With r²SCAN, we obtain for monoclinic Zr4Hf2CsSi3Te6 (space group No. 12) a magnetic moment of 0.0 μB per atom.
With r²SCAN, we obtain for Ni16Ge15Te (space group Amm2) a magnetic moment of 0.0 μB per atom.
With r²SCAN, we obtain for cubic FeBaO3 (space group No. 221) a magnetic moment of 0.8 μB per atom. In experiments on it, the saturation moment per atom is 0.7 μB (cubic perovskite, powder, in a saturating field, magnetisation).
With r2SCAN+U, we obtain for tetragonal SnRhCrO6 (space group No. 102) a magnetic moment of 0.1 μB per atom.
With r2SCAN+rVV10, we obtain for CuNiCoSnS4 (space group P4/nmm) a magnetic moment of 0.0 μB per atom.
With r²SCAN, we obtain for trigonal AgGeSbSe3 (space group No. 144) a magnetic moment of 0.0 μB per atom.
With r2SCAN+U, we obtain for hexagonal Ca4Mn3O15B3C (space group No. 173) a magnetic moment of 0.5 μB per atom.
Calculations on monoclinic Pd5CoTe4 (space group No. 5) with r²SCAN yield a magnetic moment of 0.0 μB per atom.
Calculations on tetragonal PdFeSe (space group No. 129) with r²SCAN yield a magnetic moment of 0.0 μB per atom.
Calculations on rhombohedral Ti2MnZnO6 (space group No. 146) with r2SCAN+U yield a magnetic moment of 0.0 μB per atom.
Calculations on hexagonal ZnY6Sb2 (space group No. 189) with r2SCAN+rVV10 yield a magnetic moment of 0.7 μB per atom.
With HSE06, we obtain for tetragonal NiPd2Ta (space group No. 123) (biaxial ε∥ = -1.2%, (001) plane) a magnetic moment of 0.3 μB per atom.
Calculations on Si7C (space group P-43m) with HSE06 yield a magnetic moment of 0.0 μB per atom.
Calculations on monoclinic NbOF (space group No. 14) with r²SCAN yield a magnetic moment of 0.0 μB per atom.
Calculations on tetragonal Sn2ZnMgAs4 (space group No. 82) with HSEsol yield a magnetic moment of 0.0 μB per atom.
Calculations on triclinic HfCeSrBaO6 (space group No. 2) with r²SCAN yield a magnetic moment of 0.0 μB per atom.